Computed values

TM run on CO2 (P42/mnm) finished: electron effective mass m* = 0.70 m_e
SevenNet-l3i5 (machine-learned potential) run on K2CaCdBiSb (I212121) finished: lowest optical phonon frequency at Γ (imaginary shown as negative) = 35.46 cm-1
r2SCAN run on SrP3 (C2/m, monoclinic) finished: second-order elastic constant C11 = 95.9 GPa, second-order elastic constant C12 = 20.4 GPa, second-order elastic constant C13 = 26.0 GPa, second-order elastic constant C22 = 112 GPa, second-order elastic constant C23 = 32.5 GPa, second-order elastic constant C33 = 103 GPa
r2SCAN+rVV10 with HSE06 band edges run on CdHg2MgTe4 (I-42m, tetragonal), Cd-on-Hg antisite defect, growth conditions most conducive to defect formation finished: charge-state +2 formation energy (E_F at the VB maximum) = 0.72 eV, charge-state 0 formation energy (E_F at the VB maximum) = -0.02 eV
N12 run on TiZr3N (Pm-3m, cubic) finished: lowest optical phonon frequency at Γ (imaginary shown as negative) = 193.2 cm-1
r2SCAN run on LiSbS2 (C2/c, monoclinic) finished: second-order elastic constant C44 = 10.3 GPa, second-order elastic constant C55 = 26.8 GPa, second-order elastic constant C66 = 22.8 GPa, second-order elastic constant C15 = 2.1 GPa, second-order elastic constant C25 = 0.2 GPa, second-order elastic constant C35 = 12.8 GPa
r2SCAN run on Bi2Sn2InPt7 (I4/mmm, tetragonal) finished: Re ε_r at 633 nm wavelength = -5.4, optical dielectric constant (imaginary part, 633 nm) = 25
r2SCAN + spin-orbit coupling run on rhombohedral silver bismuth selenide (R-3m, rhombohedral), electrons (remark: The undoped crystal's own electrons and holes change the coefficient by 10 μV/K or more up to 10¹⁸ per cm³ at 300 K, up to 10¹⁹ at 600 K and up to 10²⁰ at 900 K, and the second set's often at heavier doping and lower temperature too. Those values, of which some even have their sign reversed, hang on the gap, and on giving electrons and holes the same relaxation time. r2SCAN usually makes a gap too narrow. HSE06 gives these bands a gap of 0.38 eV) finished: absolute Seebeck coefficient S(T = 900 K) at doping level N = 1e+18 cm⁻³ = 115 μV/K, absolute Seebeck coefficient S(T = 900 K) at doping level N = 1e+19 cm⁻³ = 74 μV/K, absolute Seebeck coefficient S(T = 900 K) at doping level N = 1e+20 cm⁻³ = -147 μV/K, absolute Seebeck coefficient S(T = 900 K) at doping level N = 1e+21 cm⁻³ = -115 μV/K
r2SCAN run on Sc3MgS (Cmmm, orthorhombic) finished: density of states N(E) averaged over approximately E_F ± 0.2 eV = 0.626 states/eV per atom
r2SCAN+rVV10 run on AlCrIn2O6 (R3, rhombohedral), Hg dopant on an Al site, 1-in-4 replacement finished: total magnetic moment per cell = 11 μB, max. atomic spin moment m_s = 2.573 μB
r2SCAN run on PtNi9V2 (P4/mmm, tetragonal) finished: EFG V_zz (V) = 0.08 ×10²¹ V/m², EFG asymmetry parameter η at the V site = 0.00, highest NQR transition frequency for V = 0.022 MHz
HSE06 + spin-orbit coupling run on AuAsTe (Pca2_1, orthorhombic), electrons finished: absolute Seebeck coefficient S(T = 900 K) at doping level N = 1e+18 cm⁻³ = -267 μV/K, absolute Seebeck coefficient S(T = 900 K) at doping level N = 1e+19 cm⁻³ = -389 μV/K, absolute Seebeck coefficient S(T = 900 K) at doping level N = 1e+20 cm⁻³ = -223 μV/K, absolute Seebeck coefficient S(T = 900 K) at doping level N = 1e+21 cm⁻³ = -110 μV/K
HSE06 run on antifluorite magnesium silicide finished: computed bandgap energy = 0.56 eV [experiment: band gap = 0.77 eV (antifluorite, 0 K, indirect)]
HSE06 run on 24R-SiC (R3m), P on Si's site, site 3a at 0 0 0.46 finished: (+/0) defect level above the top of the valence band = 2.54 eV, donor ionization energy (+/0) = 0.07 eV [experiment: SiC (6H, P63mc): defect level below the conduction band = 130 meV (for P, donor, cubic site), defect level below the conduction band = 0.085 eV (for P, donor, shallower of two levels)]
TASK run on lanthanum fluoride selenide (P-6m2, hexagonal) finished: computed minimum direct band gap = 2.453 eV [experiment: LaSeF (P4/nmm): band gap = 2.3 eV (powder, diffuse reflectance)]
PBEsol run on titanium monophosphide (P-6m2, hexagonal) finished: lowest optical phonon frequency at Γ (imaginary shown as negative) = 342.7 cm-1
HSE06 + spin-orbit coupling run on BaH2 (P63/mmc), electrons finished: absolute Seebeck coefficient S(T = 600 K) at doping level N = 1e+18 cm⁻³ = -594 μV/K, absolute Seebeck coefficient S(T = 600 K) at doping level N = 1e+19 cm⁻³ = -396 μV/K, absolute Seebeck coefficient S(T = 600 K) at doping level N = 1e+20 cm⁻³ = -207 μV/K, absolute Seebeck coefficient S(T = 600 K) at doping level N = 1e+21 cm⁻³ = -67 μV/K
r2SCAN with HSE06 band edges run on zirconium oxide (Pca2_1, orthorhombic), Mo dopant on a Zr site finished: (−/2−) defect level above the top of the valence band = 4.94 eV, (−/2−) defect level below the bottom of the conduction band = 0.55 eV, (2−/3−) defect level above the top of the valence band = 5.03 eV, (2−/3−) defect level below the bottom of the conduction band = 0.47 eV, (3−/4−) defect level above the top of the valence band = 5.21 eV, (3−/4−) defect level below the bottom of the conduction band = 0.29 eV
r2SCAN + spin-orbit coupling run on PtAlTaO6 (P42nm), electrons finished: absolute Seebeck coefficient S(T = 600 K) at doping level N = 1e+18 cm⁻³ = -549 μV/K, absolute Seebeck coefficient S(T = 600 K) at doping level N = 1e+19 cm⁻³ = -354 μV/K, absolute Seebeck coefficient S(T = 600 K) at doping level N = 1e+20 cm⁻³ = -187 μV/K, absolute Seebeck coefficient S(T = 600 K) at doping level N = 1e+21 cm⁻³ = -123 μV/K
r2SCAN+U run on CaFeTeO6 (P312) finished: N_v at room temperature = 1.4e+20 cm⁻³, valence-band separation E_v1 − E_v2 within the VBM spin channel = 0.90 eV, E_VBM − E_VBM(opposite spin) = 0.79 eV
HSE06 + spin-orbit coupling run on CuCaAs (P6_3/mmc, hexagonal) finished: intrinsic S at room temperature = 440 μV/K, intrinsic S at 600 K = 197 μV/K, intrinsic S at 900 K = 133 μV/K
r2SCAN-L run on TaHfSi2C4 (P3m1, trigonal) finished: ΔH_f = -0.11 eV atom⁻¹
r2SCAN and r2SCAN+rVV10 run on Au2SbS2 (C2/m, monoclinic) finished: highest polar LO phonon frequency = 357 cm-1
r2SCAN run on MnSb3 (Pnma, orthorhombic) finished: net magnetization = 0.92 Bohr magnetons per atom